Q: What does PBEsol on HSE06 bands + spin-orbit coupling give for tetragonal ordered AlP0.5Sb0.5 (space group P-4m2)?
A: The directionally averaged electron mobility at 300 K is 675.0 cm2/V·s, the ab-plane electron mobility μe at T = 300 K is 602.9 cm2/V·s, the c-axis electron mobility μn (300 K) is 819.3 cm2/V·s, the electron mobility parallel to the applied stress at 300 K is 819.3 cm2/V·s, the μn (⊥ stress, avg., 300 K) is 602.9 cm2/V·s and the μh (300 K, directional average) is 654.1 cm2/V·s.

Task: estimate the r2SCAN meta-GGA result for hexagonal intermetallic BaTh2Cu6 (space group P6/mmm).
Answer: mean atomic volume 21.1 Å3/atom

Q: What does r2SCAN+D4 give for rhombohedral As2Te2Se (space group R-3m)?
A: The net magnetic moment μ is 0.00 μ_B/atom.

Task: estimate the DFT-LDA result for ε-Ti2N (space group P42/mnm).
Answer: computed energy gap 0.00 eV

Q: What does DFT (PBE) give for cubic intermetallic CaPb3 (space group Pm-3m)?
A: The mean atomic volume is 30.5 Å3/atom.
Experiment gives CaPb3 (Pm-3m) a volume of 29.25 Å³/atom (diffraction).

Q: What does r2SCAN meta-GGA give for orthorhombic ZnGeN2 (space group Pna21)?
A: The density is 6.05 g/cm3, the energy relative to competing phases is -231 meV per atom and the cohesive energy is 4.04 eV/atom.

Q: What does DFT (PBE) give for MoTiN2 (space group R3m)?
A: The ΔHf is -0.78 eV/atom.

Q: What does r2SCAN meta-GGA give for Mg4ZnPbBi2 (space group R3m)?
A: The density is 6.15 g/cm3, the energy relative to competing phases is 80 meV per atom, the cohesive energy is 2.13 eV/atom and the DOS(EF) is 0.04 per eV per atom.